DFT results

Task: estimate the r2SCAN+D3(BJ) result for Br2Mg2Se in P-3m1.
Answer: ΔE_f -1.74 eV atom⁻¹

Q: What does r²SCAN give for Ga10O20PtSr3 in C2/m?
A: The electron effective mass along the b axis is 0.35 mₑ, the conduction-band effective mass at 7° from [10−1] is 0.36 mₑ and the conduction-band effective mass at 23° from the normal to the (001) plane is 0.41 mₑ.

Q: What does r2SCAN+U give for Fe2Mg2Na2O24S3Se3 in R3?
A: The calculated band-gap energy is 2.54 eV.

Task: estimate the r²SCAN result for lanthanum tantalum oxynitride in Pmc21.
Answer: root-mean-square displacement of La along one axis at 0 K 0.035 angstrom, root-mean-square displacement of Ta along one axis at 0 K 0.027 angstrom, root-mean-square displacement of O along one axis at 0 K 0.055 angstrom and root-mean-square displacement of N along one axis at 0 K 0.059 angstrom

Task: estimate the r²SCAN result for Au3Ta on amorphous Al2O3 (remark: a learned potential made the glass).
Answer: electrode work function (WF) after interface cleavage 4.676 eV and unrelaxed W_sep 0.788 J m⁻²

Q: What does r2SCAN+rVV10 give for Cl6KMnSc in P312?
A: The net magnetization is 0.56 Bohr magnetons per atom.

Task: estimate the r²SCAN result for Fe4NbZr in F-43m.
Answer: ε_2^inter(3 eV) 18 and ε_2^inter(5 eV) 9.7

Q: What does r²SCAN give for SrMnRuGe2 in I-4m2?
A: The germanium 4p occupation number per atom is 3.2 and the band center ε_4p − E_F of occupied Ge states is -2.87 eV.

Q: What does r²SCAN give for SrCa2S3 in Immm (at 300 K)?
A: The median mean free path of heat-carrying phonons is 34 nm, the median group velocity of heat-carrying phonons is 3.0 km/s and the median relaxation time of heat-carrying phonons is 12 ps.

Task: estimate the r²SCAN result for AgO7Si2Zr in C2.
Answer: average QTAIM charge of Ag 1.09 e, average QTAIM charge of Zr 2.77 e, average QTAIM charge of Si 3.33 e and average QTAIM charge of O -1.50 e

Q: What does r2SCAN+rVV10 give for C26H34N4O10 in P-1?
A: The electron DOS effective mass is 13 mₑ, the N_c at room temperature is 1.2e+21 cm⁻³, the energy difference between the first and second conduction bands is 0.01 eV, the m*_DOS,h is 15 mₑ, the hole effective density of states (Nv) at room temperature is 1.5e+21 cm⁻³ and the energy separation between the two highest valence bands is 0.23 eV.

Task: estimate the r2SCAN+SOC result for conduction-band electrons in O5SiZn2 in Imm2.
Answer: thermoelectric power at room temperature and a carrier density of 1e+18 cm⁻³ -410 uV/K, thermoelectric power at room temperature and a carrier density of 1e+19 cm⁻³ -219 uV/K and thermoelectric power at room temperature and a carrier density of 1e+20 cm⁻³ -72 uV/K

Task: estimate the r2SCAN+rVV10 with HSE06 band edges result for a Hg antisite on the Cd site (Hg_Cd) in CdHgSeTe in R3m (in the growth that favours it most).
Answer: ΔH_f (E_F = E_VBM + E_g/2) -0.04 eV

Q: What does r²SCAN give for In2LaRh2 in P4/nmm?
A: The absorption cross section per particle volume (C_abs/V) for a small sphere immersed in water, 400 to 700 nm is 21 μm²/μm³ and the absorption cross section per particle volume (C_abs/V) for a small sphere immersed in water, 700 to 1350 nm is 6.0 μm²/μm³.

Task: estimate the r²SCAN result for SrPd5As2 in Immm (remark: metallic, and in good metals electrons carry most of the heat).
Answer: K/G 4.09, longitudinal acoustic velocity 4.07 km/s, shear wave velocity 1.75 km/s, average elastic wave velocity v_m 1.98 km/s, Debye temp. 224 K and κ_L,min 0.61 W/m-K

Task: estimate the r2SCAN+SOC result for C7H12ClNO3S in P-1.
Answer: magnitude of the valence-band spin splitting 0.00 meV, k-linear spin-splitting coefficient of the valence band 0.00 eV Å, spin-orbit-induced spin splitting in the conduction band 0.00 meV and linear spin-splitting coefficient of the conduction band 0.00 eV Å

Q: What does r²SCAN give for O6PaRhTi in P42nm?
A: The average QTAIM charge of Rh is 1.46 e, the average QTAIM charge of Pa is 2.99 e, the average QTAIM charge of Ti is 2.34 e and the average QTAIM charge of O is -1.13 e.

Task: estimate the r2SCAN+SOC result for C12H8F12I2N2 in P-1.
Answer: E_g (r2SCAN+SOC) 4.23 eV

Task: estimate the HSE06+D3(BJ) result for Br2Ga21In3S12Te10 in P3 (close pair).
Answer: calculated gap between the highest occupied and lowest unoccupied levels 0.140 eV

Q: What does PBEsol give for Al2As3Ga in P3m1 (-1% biaxial strain in the (10-10) plane)?
A: The energy difference ΔE with respect to the unstrained lattice is 2.191 meV atom⁻¹ and the mean in-plane stress σ_∥ (positive = tensile) is -1.482 GPa.

Task: estimate the PBEsol result for BInLi2S4 in Aem2 (remark: doubtful).
Answer: harmonic mean of the directional hole effective masses 0.938 mₑ

Task: estimate the r2SCAN+rVV10 result for HgTe2Y3 in P-3m1.
Answer: ΔE_f -1.24 eV atom⁻¹

Q: What does r²SCAN give for Ge2IrSc6 in P-62m?
A: The magnetization is 0.10 T and the spin polarisation P(E_F) is 73 %.

Q: What does HSE06 give for a Ni-on-Te substitution (Ni_Te) in melt-quenched amorphous Te33.33O66.67 (mean over sites) (remark: this method missed its lab check; a learned potential made the glass; only 3 of 6 sites gave a value)?
A: The ε_vert(-3→-2) − E_VBM is 2.08 eV and the vertical charge transition level below the CBM, charge -3 to -2 is 1.86 eV.

Q: What does r²SCAN give for BST50 in I4mm?
A: The dimensionless Fröhlich hole–LO-phonon coupling strength is 3.2 and the electron Fröhlich coupling constant is 2.3.

Q: What does r2SCAN+SOC give for holes in P2S7 in P21/c?
A: The thermoelectric power at 900 K and a carrier density of 1e+18 cm⁻³ is 735 uV/K, the thermoelectric power at 900 K and a carrier density of 1e+19 cm⁻³ is 537 uV/K, the thermoelectric power at 900 K and a carrier density of 1e+20 cm⁻³ is 339 uV/K and the thermoelectric power at 900 K and a carrier density of 1e+21 cm⁻³ is 152 uV/K.

Q: What does PBEsol give for Ir2MgSi2 in Pmmn?
A: The average DOS within approximately ±0.2 eV of the Fermi level is 0.292 states/eV per atom.

In experiments on CaCl2 (Pnnm), the volume is 28.09 Å³/atom (diffraction).
Q: What does mBEEF give for calcium chloride in Fm-3m?
A: The cell volume per atom is 25.9 Å3/atom.

Task: estimate the PBEsol result for SrLa2SnO6 in R-3.
Answer: wavenumber of the lowest-lying optical phonon at the Brillouin zone centre (negative if imaginary) 114.1 cm-1, average ε_∞ 4.367, long-wavelength index of refraction (isotropic average) 2.090 and optical birefringence (extraordinary minus ordinary) -0.077

Task: estimate the r2SCAN+rVV10 result for Al2Co2S5 in Pm.
Answer: ρ 3.25 g/cc and cohesion energy 4.57 eV atom⁻¹

Task: estimate the r2SCAN, against HSE06's band edges result for H at an interstitial site (H_i) in BCNa in Cmce.
Answer: donor ionization energy 0.35 eV, deepest defect level measured from the nearest band edge 0.35 eV, acceptor ionization energy ΔE_A from the valence band edge 0.80 eV and formation energy of interstitial H⁺ with the Fermi level at the valence band maximum 0.84 eV

Q: What does r2SCAN+U give for La2FeMoO6 in P21/c?
A: The net magnetization is 0.20 Bohr magnetons per atom.